{"formula": "tetragonal Hf2MoNbN4", "sg": "I-4m2, no. 119", "xc": "SevenNet-l3i5 (machine-learned potential)", "bulk modulus [GPa]": 281}
{"formula": "matlockite-type PbFBr", "xc": "DFT (PBE)", "volume [Å³ per atom]": 23.7, "experiment": "volume = 22.10 Å³/atom (diffraction)"}
{"formula": "orthorhombic W2Re4BeB2", "sg": "Pbcn, no. 60", "xc": "r2SCAN meta-GGA", "shear modulus [GPa]": 189, "Young's modulus [GPa]": 482}
{"formula": "antiperovskite Ca3SbN", "xc": "r2SCAN meta-GGA", "formation energy [eV per atom]": -1.30}
{"formula": "Ra2PdZrO6", "sg": "R-3m", "xc": "r2SCAN meta-GGA", "remark": "without LO-TO splitting", "highest zone-center phonon [cm⁻¹]": 728}
{"formula": "monoclinic K2CuFeI6", "sg": "P21/c, no. 14", "xc": "r2SCAN+rVV10", "magnetic moment [μB per atom]": 0.00}
{"formula": "inverse trirutile Cr2MoO6", "xc": "DFT (PBE)", "volume [Å³ per atom]": 10.4}
{"formula": "rhombohedral NaPaO3", "sg": "R-3, no. 148", "xc": "DFT (PBEsol)", "magnetic moment [μB per atom]": 0.00}
{"formula": "TlGa4As2P3", "sg": "C2", "xc": "r2SCAN+rVV10", "density [g/cm³]": 5.43, "energy above competing phases [meV/atom]": 54, "cohesive energy [eV/atom]": 3.47}
{"formula": "SnO2", "sg": "Fd-3m", "case": "at 1.5 GPa", "xc": "WC", "remark": "doubtful", "hole mass (harmonic mean over directions) [m_e]": 3.141}
{"formula": "tetragonal KNaIn2Te4", "sg": "I422, no. 97", "xc": "r2SCAN meta-GGA", "density [g/cm³]": 4.96, "cohesive energy [eV/atom]": 2.79}
{"formula": "perovskite KMgF3", "sg": "Pm-3m", "xc": "DFT (PBE)", "volume [Å³ per atom]": 13.3, "experiment": "volume = 12.70 Å³/atom (diffraction)"}
{"formula": "GaSe:Mg ([Mg] = 10^16.55 cm⁻³, growth temperature 550 °C, anion share 1)", "xc": "VASP (PBEsol with hybrid band edges)", "log10 of the holes per cm³": 15.21, "log10 of the compensating charge per cm³": 16.05}
{"formula": "orthorhombic CsLiTiS3", "sg": "Cmcm, no. 63", "xc": "HSE06 hybrid DFT", "calculated band gap [eV]": 2.07}
{"formula": "orthorhombic Ga3PSe3", "sg": "C2221, no. 20", "xc": "r2SCAN meta-GGA", "density [g/cm³]": 4.80, "energy above competing phases [meV/atom]": 4, "cohesive energy [eV/atom]": 3.43}
{"formula": "rhombohedral Li3IrGe", "sg": "R3m, no. 160", "xc": "r2SCAN meta-GGA", "volume [Å³ per atom]": 13.8}